Calculated properties

Compound, Space group, Case, Theory, Volume [A^3/atom], measured
hexagonal C2Mn3Zn, "P6_3/mmc, #194", no spin, PBEsol, 10, -
SrIn2As2, P63/mmc, -, r2SCANh, 28, -
MgTiTe2, P63/mmc, -, r2SCANh, 24, -
Ti3Mn3Ge2Si, P-62m, -, r2SCAN, 15, -
cubic FrN2Nb, "Fd-3m, #227", -, PBEsol, 22, -
orthorhombic CdCsH, "Cmcm, #63", -, r2SCAN+rVV10, 29, -
orthorhombic KNb3O8, "Cmcm, #63", -, revTPSS, 15, volume 14.91 Å³/atom (diffraction)
tetragonal C2RuSc, "P4/nmm, #129", -, WC, 12, -
D023 Al3Zr, -, -, rev-vdW-DF2, 17, volume 17.26 Å³/atom (diffraction)
hexagonal ORa, "P6_3/mmc, #194", -, MS0, 22, -
LuAl, Pbcm, -, r2SCAN, 22, -
trigonal Mo2Se2Te4W, "P3m1, #156", -, r2SCAN+rVV10, 25, -